Formula & Space group & Theory & a-axis lattice thermal conductivity at 300 K (BTE, HSE06) [W/mK] & b-axis lattice thermal conductivity at 300 K (HSE06, phonon BTE) [W/mK] & Component of the lattice thermal conductivity tensor along c at 300 K (DFT-HSE06, BTE) [W/mK] & Phonon mean free path at 50% cumulative lattice thermal conductivity at 300 K (BTE, HSE06) [nm] & Isotopically pure mean κL at 300 K (HSE06, BTE) [W/mK] & Proportion of heat-carrying phonon scattering due to 4-phonon interactions at 300 K (Peierls-Boltzmann equation, HSE06 hybrid functional) [%] & observed \\
\hline
BaO₄Y₂ & Pnma & HSE06 & 3.67 & 8.14 & 3.10 & 26.8 & 4.99 & 5.4 & thermal conductivity = 3.1 W/(m K) (orthorhombic, 298 K), thermal conductivity = 3.9 W/(m K) (polycrystal, 88% dense, 298 K, laser flash with Neumann-Kopp heat capacity) \\
CdS & P6₃mc & HSE06 & 13.08 & 13.08 & 11.00 & 143.9 & 12.92 & 27.1 & CdS (greenockite, P63mc): thermal conductivity = 14 W/(m K) (in the basal plane), thermal conductivity = 16 W/(m K) (along c) \\
GaInO₆Zn₃ & R3m & HSE06 & 28.77 & 28.77 & 15.83 & 130.9 & 25.43 & 6.6 & - \\